Calculated properties

[HSE06+D3] orthorhombic Ge₂H₆Cl₅SeTa (Cmc2₁, No. 36): calculated band gap = 3.6 eV
[r2SCAN+rVV10] monoclinic PdAlTe₄ (C2/m, No. 12): Al quadrupolar coupling constant CQ (absolute value) = 2.24 MHz, highest-frequency Al NQR line = 0.635 MHz
[r2SCAN] orthorhombic CaPtSn (Pnma, No. 62), Vac_Ca (q = 0) center, Ca-rich growth conditions: energy of formation = 3.0 eV
[r2SCAN] tetragonal Sc₃Sn₂ (P4/mbm, No. 127): volume per atom = 24 Å³ per atom
[r2SCAN] monoclinic Mg₁₆CuAl₁₂ (Cm, No. 8): product of resistivity and electron mean free path along the least favourable axis = 20.2 ×10⁻¹⁶ Ω m²
[r2SCAN with HSE06 band edges] monoclinic Ba₃NF₃ (P2₁/m, No. 11), Vac_F center, atomic position 2e: 0.65, 0.25, 0.61 (remark: further charges may be stable): spectral width of the emission at T = 300 K (h⁺ capture, initial q = 0) = 0.43 eV
[HSE06] tetragonal Cu₂SrGeS₄ (I-42m, No. 121): volume per atom = 21 Å³ per atom; vs observed: Cu2SrGeS4 (P32): volume = 20.81 Å³/atom (diffraction)
[r2SCAN] non-crystalline Ga₂O₃-SnO₂-ZnO (27.3 mol% ZnO and 24.2 mol% Ga₂O₃, balance SnO₂) (remark: a learned potential made the glass): static relative permittivity = 13.8
[SOGGA11] SrGeSb2O8 (C2/m): volume per atom = 16 Å³ per atom
[r2SCAN] tetragonal Ti₂Si (I4/mcm, No. 140), (100)-oriented surface, 12.2 Å thin film: WF = 2.9 eV
[r2SCAN+rVV10] orthorhombic Rb₃CuCl₄ (Pmn2₁, No. 31): nearest-neighbour Cu–Cl distance = 2.23 Å, nearest-neighbour Rb–Cl distance = 3.13 Å
[r2SCAN+U] CuScGaO4 (R3m): volume per atom = 11 Å³ per atom
[r2SCAN] Hf3Co8Ni (R3m) (remark: metallic, and in good metals electrons carry most of the heat): Pugh's ratio B/G = 2.86, longitudinal speed of sound = 4.86 km/s, transverse acoustic velocity = 2.37 km/s, average sound speed v_avg = 2.67 km/s, Debye temperature (ΘD) = 337 K, κL,min = 0.96 W m-1 K-1
[r2SCAN+rVV10] CdZn4Te5 (P3m1), +1% biaxial strain in the (0001) plane: volume per atom = 30 Å³ per atom
[r2SCAN+rVV10] orthorhombic K₂TcOCl₅ (Pnma, No. 62): ΔEf = -1.7 eV per atom
[DSH] rhombohedral Al₆WO₁₂ (R-3, No. 148): calculated band gap = 5.8 eV
[HSEsol] monoclinic Ag₃VO₄ (P2₁/c, No. 14): calculated smallest direct gap = 2.60 eV, ρ_calc = 6.14 g cm⁻³, E_compound − E_competing phases = 30 meV atom⁻¹
[r2SCAN+rVV10] orthorhombic K₂AuP (Cmcm, No. 63): average QTAIM charge of K = 0.76 e, average QTAIM charge of Au = -0.51 e, average QTAIM charge of P = -1.00 e
[HSE06] orthorhombic Ba₂SiS (Cmcm, No. 63): calculated band gap = 0.0 eV
[r2SCAN] ScTiGa2 (P4/mmm): Sc 3d PDOS per atom integrated over occupied states = 2.0, occupied Sc 3d band centre relative to EF = -1.90 eV, Ti 3d PDOS per atom integrated over occupied states = 2.9, occupied Ti 3d band centre relative to EF = -1.52 eV, Ga 4s PDOS per atom integrated over occupied states = 1.1, occupied Ga 4s band centre relative to EF = -6.67 eV
[r2SCAN+rVV10] orthorhombic YSc₄Sb₅ (Immm, No. 71): Re(ε) at 633 nm = 7.8, absorptive part ε2 of the complex permittivity for 633 nm light = 15
[HSE06 + spin-orbit coupling] orthorhombic TlClO₄ (Pnma, No. 62), electrons as charge carriers: maximum power factor divided by relaxation time at 300 K with a Seebeck coefficient magnitude of at least 100 μV/K = 12 ×10¹⁰ W/(m K² s)
[r2SCAN] LaMg2Au4Zn (R-3m): σ_abs/V for a small spherical nanoparticle in water at λ = 400–700 nm = 16 μm²/μm³, σ_abs/V for a small spherical nanoparticle in water at λ = 700–1350 nm = 4.2 μm²/μm³
[r2SCAN + spin-orbit coupling] Ca6Fe7V3O24 (I-43d): μ₀M_spin = 0.12 T; vs observed: Ca3Fe2(Fe1.5V1.5)O12 (alloy, garnet, Ia-3d): saturation moment per atom = 0.115 μB (ceramic, extrapolated to 0 K)
[r2SCAN+rVV10 with HSE06 band edges] cubic CaSe(100)/trigonal Te(10-10) interface: valence-band edge of CaSe above that of Te = -0.69 eV, conduction-band edge of CaSe above that of Te = 1.75 eV
[r2SCAN + spin-orbit coupling] triclinic C₁₄H₁₄N₂S₃ (P-1, No. 2): valence-band spin splitting = 0.00 meV, linear spin-splitting coefficient for holes = 0.00 eV Å, conduction-band spin splitting Δc = 0.00 meV, spin-splitting parameter α of the conduction band = 0.00 eV Å
[r2SCAN] tetragonal GaAlN₂ (P4/nmm, No. 129), (001) biaxial strain, ε = +1.6%: energy relative to the unstrained structure = 5.945 meV atom⁻¹, average in-plane stress (tensile positive) = 6.467 GPa
[r2SCAN] rhombohedral LuPt₂Cu₃ (R3m, No. 160): g(EF) = 0.30 per eV per atom
[r2SCAN with HSE06 band edges] monoclinic GaVO₄ (C2/m, No. 12), interstitial vanadium (remark: further charges may be stable): acceptor ionization energy (0/-) = 3.06 eV, E_CBM - E(0/-) = 0.65 eV
[r2SCAN] cubic MnCoRhGa (F-43m, No. 216): phonon cut-off frequency ν_max = 275 cm-1, average phonon frequency = 188 cm-1, TD derived from the average phonon frequency = 360 K, largest gap in the phonon spectrum = 8 cm-1, ZPE = 34.9 meV atom⁻¹, cV(298 K) = 0.324 kJ/(kg K)
[r2SCAN] CaHgSn (P63mc): unscreened free-electron (Drude) plasma energy = 1.63 eV, lowest principal unscreened plasma frequency = 1.19 eV, lowest plasmon frequency = 11.20 eV, solar absorptance αs (opaque) = 44 %, daylight transmission at 10 nm thickness = 9 %, spectral width of the hyperbolic regime = 0.00 eV
[r2SCAN+rVV10] Mo2Tc (P42/mmc), (112) surface: surface formation energy = 3.5 J m-2